First-principles data

Within r2SCAN meta-GGA, CSnTaZr in P3̄m1, no. 164 is found to have a lattice parameter a of 3.327 Å, a unit-cell edge length c of 14.09 Å, a density ρ of 9.912 g cm⁻³ and an average distance from each atom to its closest neighbor of 2.435 Å.
Electrons in the conduction band of Ba₂MoO₆Sr in C2/m, no. 12 was studied in r²SCAN+SOC, where its (PF/τ)_max (300 K) equals 13 ×10¹⁰ W/(m K² s), its (PF/τ)_max (600 K) equals 33 ×10¹⁰ W/(m K² s) and its (PF/τ)_max (900 K) equals 44 ×10¹⁰ W/(m K² s).
Within r2SCAN meta-GGA, Ga₄HoNi in Cmcm, no. 63 is found to have a bulk modulus K of 101 GPa.
Within r2SCAN meta-GGA, Ba₄MgSr₁₅ in P4/mmm, no. 123 is found to have a density of electronic states at εF of 0.62 per eV per atom.
Ca₅Ni₃ in I4/mcm, no. 140 was studied in r2SCAN meta-GGA, where its Bader volume averaged over Ca sites equals 17.0 Å3 and its Bader volume averaged over Ni sites equals 37.5 Å3.
monolayer PtO₂ stacked on monolayer WTe₂ was studied in r²SCAN+rVV10 (remark: unreliable, as it has next to no gap), where its E_bind equals 18.4 meV/Å^2 and its van der Waals gap equals 3.14 Å.
Within DFT (PBEsol), BiCu₆Pd₂Sb in P6̄m2, no. 187 is found to have a heat of formation of 0.23 eV/atom.
BaGa₄Sr in P2/m, no. 10 was studied in SevenNet-0 (machine-learned potential) (remark: without LO-TO splitting), where its highest-frequency Γ mode without LO–TO splitting equals 168 cm^-1.
Within r2SCAN meta-GGA, Ga₄RhZn in I4/mcm, no. 140 is found to have a worst-axis ρ0λ of 13.8 ×10⁻¹⁶ Ω m².
Within HSE06 hybrid DFT, PdPtTa₂ in Cmmm, no. 65 (ε_biax = +1.5% in the (001) plane, all other strains zero) (remark: doubtful) is found to have an E_strain of 13.09 meV per atom.
Within DFT (PBEsol), post-perovskite magnesium metagermanate (-1% (010) biaxial strain) is found to have an average volume per atom of 9.0 Å³/atom. In the lab, unstrained MgGeO3 (C2/c) shows a volume of 10.88 Å³/atom (293 K, diffraction).
CoPt₂ in Cmcm, no. 63 was studied in r2SCAN meta-GGA, where its magnetic moment equals 0.93 μB/atom.
Within r2SCAN meta-GGA, HfNi₂Pd in P4/mmm, no. 123 is found to have a Bader volume averaged over Hf sites of 12.1 Å3, a Bader volume averaged over Ni sites of 13.0 Å3 and a Bader volume averaged over Pd sites of 16.8 Å3.
Within r2SCAN meta-GGA, F₄K₂O₂Te in I4/m, no. 87 is found to have a Pugh's ratio B/G of 2.23, a longitudinal sound velocity vL of 2.94 km s⁻¹, a shear sound velocity of 1.56 km s⁻¹, a vm of 1.74 km s⁻¹, a ΘD of 201 K and a minimum lattice thermal conductivity of 0.51 W m⁻¹ K⁻¹.
Within r²SCAN+rVV10, Br₄Hg₂Rb in P1, no. 1 is found to have an occupation n_4p per Rb atom of 6.0, a Rb 4p-band center vs. VBM (occupied states) of -9.62 eV, an occupation n_5d per Hg atom of 10, a Hg 5d-band center vs. VBM (occupied states) of -5.60 eV, an occupation n_4p per Br atom of 5.6 and a Br 4p-band center vs. VBM (occupied states) of -1.50 eV.
cubic Mg₂Ge(111) on a cubic BaO(100) substrate was studied in r²SCAN+rVV10, where its work of separation equals 0.99 J/m2, its shortest interatomic distance across the interface equals 1.99 Å and its interface dipole Δ equals 2.30 eV.
a-ZnO–GeO₂–WO₃–In₂O₃ (42.1 mol% ZnO, 31.6 mol% GeO₂, 21.1 mol% WO₃, 5.3 mol% In₂O₃) was studied in r²SCAN with HSE06's shift (remark: a learned potential made the glass), where its calculated Eg (Tauc) equals 4.05 eV and its refractive index at 633 nm equals 1.897.
Within r²SCAN+rVV10 with HSE06 band edges, Va_{Sn} in Ag₂Se₂SnTe in Cmc2₁, no. 36 (growth conditions most conducive to defect formation) is found to have a defect formation energy at mid-gap of 1.26 eV.
Mg(BF₄)₂ (magnesium tetrafluoroborate) in C2/c, no. 15 was studied in r²SCAN+rVV10, where its valence-band hole effective mass at an angle of 7° to the reciprocal axis a* equals 20 mₑ and its b-axis hole effective mass equals 43 mₑ.
Within r2SCAN meta-GGA, CuGeTi in Pnma, no. 62 is found to have a plasma energy of 2.52 eV, a vF,rms of 2.44 ×10⁵ m/s, a λ × ρ0 of 19.7 ×10⁻¹⁶ Ω m², a minimum unscreened plasma frequency of 2.17 eV, a highest plasma frequency ωp in any direction of 3.00 eV and a ρ × λ (best axis) of 13.8 ×10⁻¹⁶ Ω m².
CaNb2O6 in C2/m (on the lattice of CaV2O6) was studied in G0W0+BSE, where its lowest direct exciton binding energy equals 1.630 eV, its lowest dipole-allowed exciton energy equals 5.159 eV and its n(589 nm) with excitonic effects equals 1.931. As measured, unstrained CaNb2O6 (fersmite, Pbcn) has a refractive index of 2.18 (single crystal, greatest principal value).
Within a hydrogen-like model (on r²SCAN+rVV10's band mass), Nᵢ in beta-arsenic telluride (remark: a hydrogen-like estimate) is found to have an energy of the defect's acceptor level (E_VBM = 0) of 0.00 eV and an ionisation energy of the defect's deepest level with respect to the closer band edge of 0.00 eV.
Within r²SCAN+rVV10 with HSE06 band edges, a tetragonal Nb₅Se₄(110)/β-Zr₂N₂S(101̄0) stack (remark: this method failed a lab check: a barrier's change between two metals on one substrate) is found to have an n-type Schottky barrier height of 0.00 eV and a p-type Schottky barrier height of 1.43 eV.
Within r2SCAN meta-GGA, monoclinic potassium yttrium tungstate is found to have an effective mass of holes at 15° to the c-axis of 3.3 mₑ, a valence-band hole effective mass at an angle of 15° to the reciprocal axis a* of 4.8 mₑ and a b-axis hole effective mass of 30 mₑ.
Te_{Se} (site 1 of 2) in C₃NSe₄Y₈ in R3̄m, no. 166 (site fraction 1/8) was studied in DFT (PBEsol), where its energy of substitution equals 1.50 eV.
a-Sn₁₄As₅Te₉Se₇₂ (at.%) was studied in r²SCAN+rVV10 (remark: a learned potential made the glass; this method failed its lab check; its conductivities tend to be low), where its AF thermal conductivity at room temperature equals 0.134 W m⁻¹ K⁻¹ and its thermal diffusivity a (T = 300 K) equals 0.107 mm²/s.
Within r²SCAN+rVV10, B₂Ba₂S₆Sr in C2/m, no. 12 is found to have an average Ba Bader charge of 1.54 e, an average Sr Bader charge of 1.53 e, an average B Bader charge of 1.79 e and an average S Bader charge of -1.36 e.
IrPd₂Ru in R3m, no. 160 was studied in r2SCAN meta-GGA (remark: metallic, and in good metals electrons carry most of the heat), where its Pugh's ratio B/G equals 2.53, its longitudinal sound velocity vL equals 5.14 km s⁻¹, its shear sound velocity equals 2.61 km s⁻¹, its vm equals 2.93 km s⁻¹, its ΘD equals 359 K and its minimum lattice thermal conductivity equals 0.98 W m⁻¹ K⁻¹.
Within r²SCAN shifted to the HSE06 gap, Bi₃Br₂KO₄ in Amm2, no. 38 is found to have a direct absorption onset at α = 1 μm⁻¹ of 3.80 eV, a calculated blueshift of the absorption onset from the bandgap of 0.52 eV, a direct absorption onset at α = 10 μm⁻¹ of 4.18 eV, a 589 nm absorption coefficient due to k-conserving transitions of 0.00 per μm and an ideal solar conversion efficiency of a 0.5 micron thick PV cell without phonon-assisted absorption of 0.2 %.
Within DFT (PBEsol), Mg3Zn2HgS6 in P3m1 is found to have a softest optical mode frequency at q = 0 (negative if unstable) of 25.75 cm^-1.
Cs₂HgO₁₂Pu₃ in C2/m, no. 12 was studied in r2SCAN meta-GGA, where its effective density of states in the valence band at room temperature equals 1.1e+20 cm^-3, its energy offset ΔE to the next same-spin valence band equals 0.36 eV and its absolute energy difference between the majority- and minority-spin VBMs equals 0.52 eV.
Within r²SCAN+rVV10, P63/m Si3N4(0001) on R-3m RbLaS2(0001), fit 2 is found to have a work of separation of 0.199 J/m2, a shortest interatomic distance across the interface of 2.90 Å and an interface dipole Δ of 1.86 eV.